Computed values

At the r²SCAN+rVV10 level, Zn2Se3O7 (space group P1, triclinic) shows a volume of 15.3 Å³/atom. At the DFT-PBE level, AgSrP (space group P6_3/mmc, hexagonal) shows an energy of formation of -0.78 eV/atom. At the MACE-MPA-0 (machine-learned potential) level, TiSiC2 (space group R3m, rhombohedral) shows a volume of 11.8 Å³/atom. According to DFT (r2SCAN), FeTlF6 (space group R-3, rhombohedral) has a volume of 13.9 Å³/atom. According to DFT (r2SCAN), VTaSi (space group I4/mmm, tetragonal) has a calculated band gap of 0.00 eV. According to DFT (r2SCAN), K3PtGe4 (space group Pmmn) has a density of 4.24 g/cm³, an energy above competing phases of 24 meV/atom, a cohesive energy of 3.29 eV/atom and a states at Fermi level of 0.18 per eV per atom. At the PBEsol+DMFT at 600 K with a fixed double counting, paramagnetic level, GaMn2C MAX phase (double counting: fixed, kelvin: 600) shows a paramagnet's gap by DMFT of 0.0 eV, a mass enhancement by DMFT of 4.2, an electronic heat capacity coefficient γ by DMFT, per formula unit of 104.1 mJ/(mol K²), a lasting local moment by DMFT of 1.7 μB and an instantaneous local moment by DMFT of 2.46 μB. At the PBEsol, from the optical spectrum level, Tl2BaSb (space group P4/mmm, tetragonal) (wavelength: 532, thickness: 10) shows a plasma energy of the free electrons of 4.44 eV. According to DFT (r2SCAN), Fe7Mn (space group R-3m, rhombohedral) has a largest atomic moment of 3.46 μB, a magnetisation of 2.67 T, a size of the spin polarisation at Fermi level of 64 % and a lead of parallel spins over the best other order of 25 meV per magnetic atom. At the DFT (r2SCAN) level, MoTaAs2 (space group P-6m2, hexagonal) shows an energy of formation of -0.41 eV/atom. At the SevenNet-l3i5 (machine-learned potential) level, GeSi3 (space group R3m, rhombohedral) (+0.75% biaxial strain in the (0001) plane) shows a lowest optical phonon at the zone centre (negative if imaginary) of 112.4 cm⁻¹. According to DFT (r2SCAN), Pd (at 10 GPa) has a density of states within about 0.2 eV of the Fermi level of 1.953 states/eV per atom, a mean Fermi velocity of 3.056 10⁵ m/s, a Drude plasma energy (mean over directions) of 7.657 eV and a resistivity times mean free path, ρλ (mean over directions) of 4.272 10⁻¹⁶ Ω m². Measurements on Pd (Fm-3m) at ambient pressure find a plasma energy of 5.46 eV (Drude fit by eye to infrared optical constants).